According to DFT (r2SCAN), Ti2CrIr2AuAl2 (space group P-4m2) has a Curie temperature of 298 K, a mean field temperature of 372 K, a Curie Weiss temperature of 372 K and a magnon bandwidth of 254 meV. According to r2SCAN+rVV10, C$_{12}$H$_{10}$N$_{2}$NiO$_{4}$ (space group C2/c, no. 15) has a field gradient Vzz (N) of -7.03 ×10²¹ V/m², a field gradient's asymmetry (N) of 0.23, a quadrupole coupling size (N) of 3.47 MHz, a highest NQR line (N) of 2.80 MHz, a field gradient Vzz (Ni) of 1.34 ×10²¹ V/m² and a field gradient's asymmetry (Ni) of 0.03. According to DFT (r2SCAN), CsHSi$_{2}$O$_{5}$ (space group Pnma, no. 62) has a volume of 15.8 Å³/atom. At the DFT (r2SCAN) level, LaCu$_{2}$Ag (space group Cmcm, no. 63) shows a density of 7.66 g/cm³. According to DFT (r2SCAN), Ca2Ag3InGe4 (space group P-4m2) has an electrons per atom (filled shells, Ge 4s) of 1.6, a band centre from the Fermi level (filled shells, Ge 4s) of -8.45 eV, an electrons per atom (filled shells, Ge 4p) of 3.3 and a band centre from the Fermi level (filled shells, Ge 4p) of -2.90 eV. At the r2SCAN+rVV10 level, I4/mmm Pt2Si(101) on I4/mmm Bi2O2Te(101) (remark: this method failed a lab check: work of separation) shows a work of separation of 1.21 J/m². At the DFT (r2SCAN) level, the (10-11) surface of LaNi3 (space group R-3m) (ending in La over Ni) shows a work function of 2.65 eV. According to hybrid DFT (HSE06), Ge vacancy in Rb3GePSe7 (space group P-1) has a transition level above valence band (0/-2) of 1.62 eV and a transition level below conduction band (0/-2) of 0.88 eV. According to rSCAN, NaLiAl$_{2}$Se$_{4}$ (space group I-4, no. 82) has a volume of 25.0 Å³/atom. At the DFT (r2SCAN) level, IrCu$_{2}$Zn$_{5}$ (space group I4/mmm, no. 139) shows a states at the Fermi level per eV per atom of its element (Ir 5d) of 0.49, a states at the Fermi level per eV per atom of its element (Cu 3d) of 0.059 and a states at the Fermi level per eV per atom of its element (Zn 3d) of 0.008. As measured, SrY2O4 (Pnma) has a thermal conductivity of 7.6 W/(m K) (polycrystal, 99% dense, 300 K, laser flash with DSC heat capacity). At the DFT (r2SCAN) level, SrY2O4 (space group Pnma) shows a lattice thermal conductivity along a at 300 K by the Boltzmann equation in r2SCAN of 3.11 W/(m K), a lattice thermal conductivity along b at 300 K by the Boltzmann equation in r2SCAN of 7.19 W/(m K), a lattice thermal conductivity along c at 300 K by the Boltzmann equation in r2SCAN of 2.93 W/(m K), a free path beyond which half of the heat is carried at 300 K by the Boltzmann equation in r2SCAN of 19.0 nm, a mean lattice thermal conductivity with one isotope of each element at 300 K by the Boltzmann equation in r2SCAN of 4.42 W/(m K) and a share of the heat-carrying phonons' scattering that is by four-phonon collisions at 300 K by the Boltzmann equation in r2SCAN of 11.0 %. According to r2SCAN with HSE06 band edges, the oxygen vacancy in delafossite CuGaO$_{2}$ (space group R-3m, no. 166) (remark: further charges may be stable) has a unpaired electrons (charge +2) of 0.00, a unpaired electrons (charge +1) of 1 and a unpaired electrons (charge 0) of 0.00. At the DFT (r2SCAN) level, Sc$_{5}$As$_{4}$S (space group I4/m, no. 87) shows an electrons per atom (filled shells, S 3p) of 4.8 and a band centre from the Fermi level (filled shells, S 3p) of -4.95 eV. According to r2SCAN's bands and phonons, by Fröhlich's formula, Rb$_{2}$Ba(CO$_{3}$)$_{2}$ (space group R-3m, no. 166) has a Fröhlich coupling α of the more strongly coupled carrier, with r2SCAN's phonons of 10.4. At the DFT (PBEsol) level, TiCo$_{7}$ (space group P-6m2, no. 187) ((0001) in-plane biaxial strain of +1.5%) (remark: doubtful) shows a strain normal to the (0001) plane of -0.921 %. At the hybrid DFT (HSE06) level, NbVO$_{4}$ (space group P2$_{1}$/c, no. 14) shows a sizes of the largest moments within atomic spheres (V) of 1.48 μB.